First-principles data

HSE06 run on UTlCsBr₆ [P3̄1c] finished: computed VBM–CBM gap = 2.97 eV
HSE06 run on (010)-oriented CaBa₂S₃ surface [Immm], 12.3 Å film finished: computed VBM–CBM gap = 3.14 eV
HISS run on SnAu₂MgBa [I4̄m2] finished: computed VBM–CBM gap = 0.00 eV
HSE06 run on RbLiSO4 [F-43m], on the lattice of CsLiSO4 finished: computed VBM–CBM gap = 6.62 eV
HSE06 run on ZnSiN2 [I-42d] finished: computed VBM–CBM gap = 4.60 eV
r2SCAN run on Nb₂Ti₇N₉ [R3̄m] finished: computed VBM–CBM gap = 0.00 eV
M06-SX run on Cu₂B₂SSe₃ [P1], C2 order with 50% unlike pairs finished: computed VBM–CBM gap = 2.57 eV
HSE06 run on Pu₂RbF₈ [C2/m] finished: computed VBM–CBM gap = 0.25 eV
r2SCAN run on AlFeNaH₆ [F4̄3m] finished: computed VBM–CBM gap = 2.41 eV
HSE06 run on KCdNiCl6 [C2] finished: computed VBM–CBM gap = 1.53 eV
r2SCAN run on Ga₂Zn₆Y [P4/mmm] finished: computed VBM–CBM gap = 0.00 eV
optPBE-vdW run on Hf2Nb2B3 [C2/m], +1% biaxial strain in the (001) plane finished: computed VBM–CBM gap = 0.00 eV
DD-RSH-CAM run on chalcopyrite CdSnP2 [I-42d], +6.75% shear strain between [001] and [100] finished: computed VBM–CBM gap = 0.84 eV [lab value: CdSnP2 (chalcopyrite, I-42d): band gap = 1.16 eV (300 K, direct, undoped)]
r2SCAN run on GaBiCaO₅ [C2/c] finished: computed VBM–CBM gap = 1.74 eV
HSE06 run on EuKSiS₄ [P2₁], on the r2SCAN structure finished: computed VBM–CBM gap = 1.01 eV [lab value: band gap = 1.72 eV]
HSE06 run on RbCeTeCl2 [Cmcm] finished: computed VBM–CBM gap = 1.93 eV
HSE06 run on W₃Ta₂Hf [Amm2] finished: computed VBM–CBM gap = 0.00 eV
HSE06 run on SnPbCdZnK₂Rb₂ [Cm], 2 + 2 superlattice finished: computed VBM–CBM gap = 0.55 eV
PBEsol+D3(BJ) run on C₁₄H₁₄Cl₂HgN₂O [P1̄], at 3 GPa finished: computed VBM–CBM gap = 2.10 eV
r2SCAN run on Sr2CuZn3 [Imm2] finished: computed VBM–CBM gap = 0.00 eV
HSE06 run on FeCuKS₂ [I4̄m2] finished: computed VBM–CBM gap = 2.19 eV
HSE06 run on Au₂CoMgB [P4/mmm], on the lattice of MgCoCu2B finished: computed VBM–CBM gap = 0.00 eV
LDA run on Ag₃Ga [Pm3̄m] finished: computed VBM–CBM gap = 0.00 eV
HSE06 run on CaB₂C₆ [Cmcm] finished: computed VBM–CBM gap = 1.06 eV
HSE06 run on Hg₃BeS₄ [I4̄2m], -0.5% biaxial strain in the (001) plane finished: computed VBM–CBM gap = 1.39 eV
r2SCAN+rVV10 run on LiTlCl4 [P-42c] finished: computed VBM–CBM gap = 2.69 eV
r2SCAN run on Mo₂W₄Ta₃ [P3̄m1] finished: computed VBM–CBM gap = 0.00 eV
HISS run on Cs2RbGaF6 [Fm-3m], (110) surface, 6.5 Å film finished: computed VBM–CBM gap = 7.73 eV
HSE06 run on AgSr₂O₂F [R3̄m] finished: computed VBM–CBM gap = 3.87 eV
HSE06 run on NpPb₂K₃Te₆ [C2/m] finished: computed VBM–CBM gap = 0.00 eV
HSE06 run on Mg3CdTe4 [P-43m] finished: computed VBM–CBM gap = 2.76 eV [lab value: Mg3CdTe4 (alloy, F-43m): band gap = 2.8 eV (film)]
HSE06 run on PuLiCsCl₄ [P2₁/m] finished: computed VBM–CBM gap = 1.30 eV